Calculated properties

According to an estimate of Ce³⁺'s light (PBEsol ΔSCF and a learned potential's force constants, scaled to measurement), Rb2CaH2F2 (No. 139) has an estimated E_em (Ce³⁺, 5d→4f) of 3.01 eV. At the HSE06 level, K3Ta2AsSe11 (Cc) (on the r2SCAN+rVV10 structure) shows a calculated E_g^dir of 2.02 eV.